According to r²SCAN, Mg5Pd4In intermetallic in P4/mmm, tetragonal has an electric field gradient Vzz at In of -1.15 ×10²¹ V/m², an In-site field-gradient asymmetry parameter of 0.00, a magnitude of e²qQ/h at the In site of 21.6 MHz and a max. NQR freq. (In) of 3.59 MHz.

At the r2SCAN+rVV10 shifted to the HSE06 gap level, the barium tin telluride BaSnTe2 in P21/c, monoclinic shows a real part of the refractive index for E ∥ b at 589 nm of 3.98, a refractive index n at 589 nm for polarisation normal to (100) of 4.02 and an index of refraction along c at a wavelength of 589 nm of 5.86.

According to a hybrid's calculation of manganese's light (HSE06 ΔSCF on r2SCAN+U's structure, scaled to measurement), magnesium monoxide has a photon energy of Mn(II) emission of 1.64 eV.

According to r²SCAN, the actinium plutonium nitride Ac2PuN4 in I4/mmm, tetragonal has an orbital-resolved DOS at EF for Ac 6d (eV⁻¹ per Ac atom) of 0.056, an orbital-resolved DOS at EF for Ac 5f (eV⁻¹ per Ac atom) of 0.013, an orbital-resolved DOS at EF for Pu 6d (eV⁻¹ per Pu atom) of 0.032, an orbital-resolved DOS at EF for Pu 5f (eV⁻¹ per Pu atom) of 1.43 and an orbital-resolved DOS at EF for N 2p (eV⁻¹ per N atom) of 0.069.

At the r2SCAN+rVV10 level, C9H3BCl4F2N2 in P-1 shows an electron effective mass me* at 19° to [10−1] of 2.8 mₑ, an electron effective mass at 16° from the normal to the bc plane of 11 mₑ and an effective electron mass along a direction 11° from [010] of 20 mₑ.

According to r²SCAN, the thallium vanadium oxide TlV2O6 in C2/m, monoclinic has a ρλ product along the least favorable axis of 332 ×10⁻¹⁶ Ω m².

According to HSEsol, zabuyelite (Li2CO3) in C2/c has a length of lattice vector a of 8.258 Å, a cell length b of 4.939 Å, a c-axis length of 6.122 Å and an angle β between lattice vectors a and c of 114.27 °. Experimentally, it has a = 8.345, b = 4.975, c = 6.16 Å (4 K, neutron powder diffraction, on the paper's own axes).

According to r²SCAN, the (1 0 1) face of IrRhOs2SrB4 in P2, monoclinic has a workfunction of 2.85 eV.

According to GGA-PBEsol, the (0 1 0) face of scandium indium nitride Sc2InN3 in Pmmn, orthorhombic (9.1 Å thick film) has a surface ionization potential (IP) of 3.98 eV.

At the r2SCAN with spin–orbit coupling level, GaSe2 in P-1 (remark: The undoped crystal's own electrons and holes change the coefficient by 10 μV/K or more up to 10¹⁸ per cm³ at 600 K and up to 10¹⁹ at 900 K, and the second set's often at heavier doping and lower temperature too. Those values, of which some even have their sign reversed, hang on the gap, and on giving electrons and holes the same relaxation time. r2SCAN usually makes a gap too narrow. HSE06 gives these bands a gap of 1.34 eV) shows an undoped Seebeck coefficient along the best-conducting direction at 600 K of -508 uV/K, an undoped Seebeck coefficient along the best-conducting direction at 900 K of -372 uV/K, a 600 K undoped thermopower along the axis of second-highest σ of -530 uV/K, a 900 K undoped thermopower along the axis of second-highest σ of -365 uV/K, a Seebeck coefficient α without doping (third most conductive axis, T = 600 K) of -270 uV/K and a Seebeck coefficient α without doping (third most conductive axis, T = 900 K) of -256 uV/K.

At the HSE level, C4H8ClLiO2 in P212121, orthorhombic shows an optical dielectric constant of 2.34, an optical refractive index of 1.53, a birefringence magnitude of 0.029, a sub-bandgap reflectance of 0.044 and an electronic part of the polarisability (αel) of 11.1 Å³ per formula unit.

According to optB86b-vdW, NaCl-type barium monotelluride has a cell volume per atom of 42.7 Å3/atom. When it is measured, the volume is 42.62 Å³/atom (diffraction).

At the r²SCAN level, AlZn2O2N in Cmc21, orthorhombic shows a Kurtz–Perry effective second-harmonic generation coefficient dKP of 2.45 pm/V, a d_max for E(2ω) ∥ E(ω) of 5.72 pm/V and a Miller coefficient of 0.080 pm/V.

At the r²SCAN level, Ag3Ti3Hf3Hg2Mg in Cmm2, orthorhombic shows a formation energy per atom of -0.10 eV atom⁻¹.

According to r2SCAN with HSE06 band edges, N on the S site (N_S) in diyttrium trisulfide in Pnma, orthorhombic (4c site at fractional coordinates (0.12, 0.25, 0.94), growth optimized for forming this defect) has an energy of defect formation with the Fermi level at the gap centre of 1.80 eV.

At the r²SCAN level, Ti2PdCu2Zn2 in R-3m shows an average QTAIM atomic volume of Ti of 10.8 Å³, an average QTAIM atomic volume of Pd of 19.0 Å³, an average QTAIM atomic volume of Cu of 14.6 Å³ and an average QTAIM atomic volume of Zn of 13.7 Å³.

At the r2SCAN+rVV10 level, KRb2BP2 in C2/c, monoclinic shows an electron density-of-states effective mass of 1.2 mₑ, an effective density of states at the conduction band edge at room temperature of 3.3e+19 cm^-3, a ΔE to next CB of 0.47 eV, an effective mass (holes) of 2.4 mₑ, an effective hole mass for density of states calculations of 2.9 mₑ and a valence-band effective DOS at room temperature of 1.2e+20 cm^-3.

At the PBEsol with spin–orbit coupling level, Mg2Rh4GaSn intermetallic in P4/mmm, tetragonal shows a room-temperature resistivity of 4.2 uOhm cm.

According to a dielectric-dependent hybrid with spin–orbit coupling, PbGe0.75Ti0.25O3/LaSc0.75Al0.25O3, pseudomorphic on CaZr0.75Ti0.25O3(001) (remark: this method failed a lab check: barrier for electrons) has a CBO (second layer − the first layer) of 2.954 eV.

According to r2SCAN+rVV10, ZrGa2I4Br2 in C2/m, monoclinic has a per-atom electron population of the occupied Br(4p) states of 5.3 and a centroid of the occupied Br 4p PDOS (E_VBM = 0) of -2.29 eV.

According to r2SCAN+rVV10 shifted to the HSE06 gap, C15H15AsMoO3Si in P-1 has a long-wavelength refractive index of 1.98, an optical dielectric constant of 3.93, an index of refraction n for 589 nm light of 2.10, a long-wavelength Δn of 0.112, a birefringence at 589 nm of 0.123 and a direct-transition absorption onset at α = 1 × 10⁴ cm⁻¹ of 2.74 eV.

According to MS-PBEl, D019 Fe3Ge in P63/mmc has a net spin moment of 1.65 μB per atom. As measured, it has a saturation moment per atom of 1.43 μB (Ni3Sn type).

At the r²SCAN level, the barium gold silicide Ba2Au3Si in Pmm2, orthorhombic shows an interband imaginary permittivity ε″ at 3 eV of 6.5 and an interband imaginary permittivity ε″ at 5 eV of 6.7.

At the r2SCAN+U+rVV10 level, TlFeCl3 in C2/c shows an a-axis hole effective mass of 34 mₑ.

At the r²SCAN level, the (1 1 -2) face of copper gallium aluminum selenide Cu3GaAl2Se6 in C2, monoclinic (3 Se termination above Ga2Al, 3 Se and 3 Al, from the bulk band edges) shows a surface EA of 4.16 eV.

According to r²SCAN, the cesium manganese sulfide Cs2Mn3S4 in Ibam, orthorhombic has a bulk modulus B0 of 29 GPa.

According to r2SCAN+U, Ni5SbP6O24 in R3, rhombohedral has an ab-plane hole mass of 21 mₑ.

According to r²SCAN, the palladium copper germanide Pd2Cu6Ge in C2/m, monoclinic has a σ_abs/V for a small spherical nanoparticle in water at λ = 400–700 nm of 19 μm²/μm³ and a σ_abs/V for a small spherical nanoparticle in water at λ = 700–1350 nm of 4.4 μm²/μm³.

According to r²SCAN, MnPd4Zn5 intermetallic in P4/mmm, tetragonal has a formation energy per atom of -0.48 eV atom⁻¹.

According to HSE, Tl2AgPu3O12 in C2/m has a theoretical electronic band gap of 1.80 eV.

At the r²SCAN level, SrPtAl intermetallic in Pbcm, orthorhombic shows a density of states at the Fermi level with spin-orbit coupling of 0.41 per eV per atom.

According to r²SCAN, Mn8Co intermetallic in I4/mmm, tetragonal has a ħω_p of 3.47 eV, an RMS Fermi velocity of 2.95 ×10⁵ m/s, a figure of merit ρ0λ of 13.4 ×10⁻¹⁶ Ω m², a plasma frequency along the direction where it is lowest of 3.16 eV, a maximum Drude plasma frequency of 4.02 eV and a resistivity–mean free path product along the best axis of 12.5 ×10⁻¹⁶ Ω m².